SrCaZnGa [F-43m] / HSE06 / calculated bandgap: 0.00 eV
Ca₂Zn [I4/mmm] / r2SCAN / calculated bandgap: 0.00 eV
monoclinic InVO₄ [C2/m] / r2SCAN+D3(BJ) / calculated bandgap: 3.36 eV
RuRhNi₂ [I-4m2] / HSE06 / calculated bandgap: 0.00 eV
HfTaCN [Pmma] / HSE06 / calculated bandgap: 0.00 eV
Nb₃Ru [Immm] / MS-PBEl / calculated bandgap: 0.00 eV
TiMoCu [P4/nmm] / optPBE-vdW / calculated bandgap: 0.00 eV
NaHfVSe₄ [Cm] / HSE06 / calculated bandgap: 1.04 eV
HfRu₂RhB [P4/mmm] / r2SCAN / calculated bandgap: 0.00 eV
C54-TiSi₂ / r2SCAN / calculated bandgap: 0.00 eV [observed: band gap = 0 eV (a metal, no gap)]
Hf₂InN [P6₃/mmc], under biaxial strain of +1% in the (11-20) plane / optB88-vdW / calculated bandgap: 0.00 eV
CdGe₂O₅ [P-1] / r2SCAN / calculated bandgap: 2.37 eV
Sn₄S₅Se₂Te [P3m1], -2.25% [11-20] uniaxial strain / SOGGA / calculated bandgap: 0.00 eV
Ti₂FeCoPt₂Al₂ [P-4m2] / r2SCAN / calculated bandgap: 0.00 eV
ZrCoCuSi₂ [I-4m2] / r2SCAN / calculated bandgap: 0.00 eV
Cs₂ZrF₆ [P-3m1] / GLLB-SC / calculated bandgap: 11.48 eV